## AgF8Li2Ru (Cmmm)
r2SCAN meta-GGA results
splitting between the top valence band and the next same-spin band: 0.57 eV

## OTa (Pm-3m)
r2SCAN+rVV10 results
volume: 12.3 Å^3/atom
lab value: OTa (Fm-3m): volume = 10.50 Å³/atom (diffraction)

## AlMg2Zn (Pmmm)
r2SCAN meta-GGA results
bare intraband plasma frequency ħω_p: 8.60 eV
minimum principal-axis bare plasma energy ħω_p,min: 8.35 eV
lowest plasmon energy ħω_pl: 12.65 eV
−Re(ε)/Im(ε) at a wavelength of 633 nm: 1.1
percentage of solar radiation absorbed by an opaque slab: 15 %
visible light transmittance of a 10 nm film: 13 %

## AgGdS3Yb (C2/m)
r2SCAN meta-GGA results
volume: 21.9 Å^3/atom